Calculated properties

compound & space group & case & functional & remark & result & experiment \\
\hline
CoMn & P4/mmm, #123 & in the unit cell of IrMn & r²SCAN & doubtful & shear modulus (VRH average) 43.38 GPa; VRH Young's modulus 106.9 GPa; ν_VRH 0.232; longitudinal wave speed cL in a polycrystal 4.242 km/s; aggregate shear-wave velocity VS 2.505 km/s; elastic-constant Debye temperature TD 345.5 K & - \\
Sc3TiO2 & P63/mmc & at 6 GPa & PBEsol+DMFT & - & computed band gap 0.0 eV & - \\
argyrodite-type Ag₇TaS₆ & Pc, #7 & Ta-site Fe & DD-RSH-CAM & - & (0/−) charge transition level above the VBM 0.23 eV; (0/−) charge transition level below the CBM 1.73 eV; (−/2−) charge transition level above the VBM 0.72 eV; (−/2−) charge transition level below the CBM 1.25 eV & - \\
PbBr₂(001) grown on YSF(0001) & - & - & r2SCAN+rVV10 with HSE06 band edges & - & valence band offset Ev(PbBr₂) − Ev(YSF) -0.130 eV; conduction band offset Ec(PbBr₂) − Ec(YSF) -0.151 eV & - \\
Cmcm ZrSi2(010) on P21/m V2O5(001) & - & - & r2SCAN+rVV10 with HSE06 band edges & this method failed a lab check: a barrier's change between two metals on one substrate & Ec − EF at the interface 0.249 eV; EF − Ev at the interface 2.58 eV & - \\
PrCu₂Sn₂ & P4/nmm, #129 & - & r²SCAN & - & mean atomic volume 21 Å3/atom & - \\
AlSiCN & Pmn2₁, #31 & temperature: 300, grain: 20 & Boltzmann equation in PET-MAD, on a structure that the potential relaxed and DFT didn't & - & mean LTC in 20 nm grains at 300 K from Boltzmann transport calculations using a machine-learned force field 26.80 W m-1 K-1 & - \\
α-Ti & - & - & MS-B86bl & - & density of electronic states g(E) within roughly 0.4 eV on either side of the Fermi level 1.206 states/eV per atom; isotropically averaged Drude plasma energy 3.852 eV; ωp (basal plane) 3.749 eV; unscreened plasma frequency along c 4.050 eV; orientation-averaged ρλ product 12.00 10⁻¹⁶ Ω m²; (ρλ)_ab 13.28 10⁻¹⁶ Ω m² & plasma energy 2.52 eV (Drude fit by eye to infrared optical constants) \\
MgSn₃S₂Se₂ & R3̄m, #166 & - & PET-OMAD-S (machine-learned potential) & - & C44 41.59 GPa; ν_VRH 0.323; longitudinal wave speed cL in a polycrystal 4.053 km/s; aggregate shear-wave velocity VS 2.072 km/s; elastic-constant Debye temperature TD 241.6 K & - \\
SrPa₂B₂O₈ & R3̄m, #166 & - & HSE & - & computed minimum direct energy gap 1.50 eV & - \\
Cu₅Si₂S & P1̄, #2 & - & r²SCAN & - & formation energy per atom -0.2 eV/atom & - \\
Zr₆C & P3̄1m, #162 & - & HSE12s & - & mean atomic volume 21 Å3/atom & - \\
V₄CrGa₄ & I4/mmm, #139 & - & r²SCAN & - & total magnetic moment per atom 0.0 μB per atom & - \\
SiAs₄Te₇ & P3̄m1, #164 & - & r2SCAN+rVV10 & - & mean atomic volume 27 Å3/atom & - \\
TaNbMo₂C₄ & Cm, #8 & - & HSE & - & density of electronic states g(E) within roughly 0.4 eV on either side of the Fermi level 0.440 states/eV per atom & - \\
CrRh2Pt3 & Fddd & - & r²SCAN & - & largest sphere-integrated spin magnetisation 2.96 μB & - \\